DFT results

crystal & space group & system & measured & method & remark & result \\
\hline
monoclinic indium(II) selenide & - & - & - & HSE06 + SOC & - & intrinsic σ/τ along the most conductive axis at 900 K 0.00076 ×10¹⁸ per Ω m s; intrinsic conductivity per relaxation time σ/τ at 900 K along the second most conductive axis 0.00046 ×10¹⁸ per Ω m s; undoped σ/τ along the least conducting axis at 900 K 0.00036 ×10¹⁸ per Ω m s \\
copper(II) orthophosphate & P-1 & - & volume = 10.82 Å³/atom (diffraction) & r²SCAN & - & atomic volume 10.9 Å³ per atom \\
CsVO3 & Pbcm & - & - & r²SCAN & - & a-axis hole mass mh,a 3.9 m_0; c-axis hole effective mass 16 m_0; b-axis hole effective mass 40 m_0 \\
La3CuSn2 & Pnma & - & - & GGA-PBEsol & - & ρ 6.98 g cm⁻³; energy relative to competing phases 15 meV atom⁻¹; N(EF) 0.91 per eV per atom \\
In3NiMn2 & P4/mmm & ε_biax = +3% in the (110) plane & - & SevenNet-0 (machine-learned potential) & - & total energy per atom referenced to zero strain 8.884 meV atom⁻¹; average in-plane stress (tensile positive) 2.580 GPa \\
Ga4AuAg3Ba2 & P-4m2 & - & - & r²SCAN & - & Bader partial charge averaged over Ba sites 1.29 e; Bader partial charge averaged over Ag sites -0.58 e; Bader partial charge averaged over Au sites -0.94 e; Bader partial charge averaged over Ga sites 0.02 e \\
NbZr2Te2 & I4/mmm & - & - & r²SCAN+rVV10 & - & bulk modulus 56 GPa \\
gadolinium scandium oxide & R-3 & - & - & r²SCAN & - & largest spin magnetic moment in an atom-centered sphere 6.83 μ_B \\
Co5Ta4As5 & I-4 & Si on the As site, Wyckoff site 8g, x = 0.09, y = 0.21, z = 0.75 & - & r²SCAN with HSE06 band edges & further charges may be stable & trap level Et − Ev (0/−) 0.91 eV; trap depth Ec − Et (0/−) 0.97 eV \\
Pd3Sb & Pmmn & - & - & r²SCAN & elastically unstable & elastic stiffness constant C11 218 GPa; elastic stiffness constant C12 136 GPa; elastic stiffness constant C13 132 GPa; elastic stiffness constant C22 206 GPa; elastic stiffness constant C23 148 GPa; elastic stiffness constant C33 173 GPa \\
lead(II) chromate & Pnma & - & PbCrO4 (monazite, monoclinic P21/n, P21/c): band gap = 2.3 eV (optical absorption) & HSE & - & calculated minimum direct band gap 2.94 eV; calculated band gap including spin-orbit coupling 2.82 eV; calculated minimum direct band gap with spin-orbit coupling 2.84 eV \\
chalcopyrite AISe & I-42d & - & - & WC & - & minimum optical phonon frequency ω_min at the Γ point (imaginary modes negative) 16.74 cm-1 \\
kaolinite (Al2Si2O9H4) & - & - & - & r²SCAN and r²SCAN+rVV10 & signs depend on the cell's orientation & electronic EO coefficient r33^el -0.57 pm/V; electronic EO coefficient r13^el 0.00 pm/V; electronic EO coefficient r52^el -0.03 pm/V; electronic EO coefficient r62^el -0.08 pm/V; electronic EO coefficient r53^el -0.02 pm/V; electronic EO coefficient r63^el -0.03 pm/V \\
BiAg2Pd5 & I4/mmm & - & - & GGA-PBEsol & - & atomic volume 16.1 Å³ per atom \\
PtPd2Te4 & C2/m & - & - & r²SCAN & - & D(EF) with spin-orbit interaction 0.47 per eV per atom \\
Ni3V2Si & P6_3/mmc & - & - & r²SCAN + SOC & - & m_orb(V) for M ∥ a -0.005 μ_B; m_orb(Ni) for M ∥ a 0.014 μ_B \\
ZrPt2Se4Te2 & P3m1 & neutral Se-on-Te antisite (next to 3 Pt), 36-atom cell & - & r²SCAN+D3(BJ)+SOC & - & electronic density of states near the Fermi level (within about 0.4 eV) 0.208 states/eV per atom \\
SnIn2O5 & Cmcm & F on the O site, Wyckoff site 8f, x = 0, y = 0.05, z = 0.12 & - & HSE & - & trap level Et − Ev (+/0) 2.89 eV; trap depth Ec − Et (+/0) 0.03 eV \\
Al2Sr3P4 & C2/c & vacancy on the P sublattice, 8f (0.16, 0.08, 0.58), growth conditions giving the lowest defect formation energy & - & r²SCAN with HSE06 band edges & - & formation energy at the VBM for charge state +3 -0.44 eV; formation energy at the VBM for charge state +2 -0.19 eV; formation energy at the VBM for charge state +1 0.30 eV; formation energy at the VBM for charge state 0 1.78 eV; formation energy at the VBM for charge state -1 3.54 eV \\
Al2CuAgS4 & I-42m & - & - & r²SCAN & - & elastic-constant Debye temperature TD 339.7 K \\
Co2LiP3O10 & P2_1/m & - & - & r²SCAN+U & - & size of the Co NMR quadrupolar coupling CQ 90.6 MHz; Co NQR frequency ν_NQR (highest line) 19.1 MHz \\
Y2LaCaTe4 & P4/mmm & - & - & r²SCAN+rVV10 & - & formation energy from the elements -1.68 eV per atom \\
Zn(OTf)2 & R-3 & electrons & - & r²SCAN + SOC & - & S at carrier concentration 1e+18 cm⁻³ and T = 900 K -694 μV/K; S at carrier concentration 1e+19 cm⁻³ and T = 900 K -496 μV/K; S at carrier concentration 1e+20 cm⁻³ and T = 900 K -299 μV/K; S at carrier concentration 1e+21 cm⁻³ and T = 900 K -110 μV/K \\
SnCu2Au & I-4m2 & - & - & r²SCAN & - & formation energy from the elements 0.05 eV per atom \\
In4NiMg & I4/mcm & - & - & r²SCAN & - & reflectance at 450 nm 73 %; reflectance at 550 nm 71 %; reflectance at 633 nm 70 %; reflectance at 650 nm 70 % \\
PdCsCl3 & Ibam & electrons & - & HSE06 + SOC & - & S at carrier concentration 1e+18 cm⁻³ and T = 900 K -761 μV/K; S at carrier concentration 1e+19 cm⁻³ and T = 900 K -562 μV/K; S at carrier concentration 1e+20 cm⁻³ and T = 900 K -364 μV/K; S at carrier concentration 1e+21 cm⁻³ and T = 900 K -161 μV/K \\
Sr4BaO5 & I4/mmm & - & - & r²SCAN & - & reciprocal of the direction-averaged inverse hole effective mass 0.865 m_0 \\
Al2Mg2Sr & I4/mmm & - & - & r²SCAN & - & electric field gradient Vzz at Sr 3.19 ×10²¹ V/m²; strontium electric field gradient (EFG) asymmetry parameter 0.00; size of the Sr NMR quadrupolar coupling CQ 23.6 MHz; Sr NQR frequency ν_NQR (highest line) 3.93 MHz; electric field gradient Vzz at Mg -0.43 ×10²¹ V/m²; magnesium electric field gradient (EFG) asymmetry parameter 0.00 \\
gallium mononitride & - & - & band gap = 3.4 eV (bulk) & HISS & - & calculated direct gap Eg,dir 4.048 eV \\
PtAgSe2 & Fd-3m & - & - & r²SCAN+rVV10 & - & atomic volume 19.4 Å³ per atom \\
Co4AgAl5 & P4/mmm & - & - & r²SCAN & metallic, and in good metals electrons carry most of the heat & Pugh ratio (K/G) 1.61; longitudinal elastic wave velocity (vl) 6.66 km/s; shear wave velocity 3.88 km/s; average speed of sound 4.31 km/s; characteristic Debye temperature Θ 555 K; κL,min 1.5 W/(m·K) \\
Pb3O4 & P42/mbc & electrons & - & HSE06 + SOC & - & maximum PF/τ at 300 K 2.4 ×10¹⁰ W/(m K² s); maximum PF/τ at 600 K 6.5 ×10¹⁰ W/(m K² s); maximum PF/τ at 900 K 12 ×10¹⁰ W/(m K² s) \\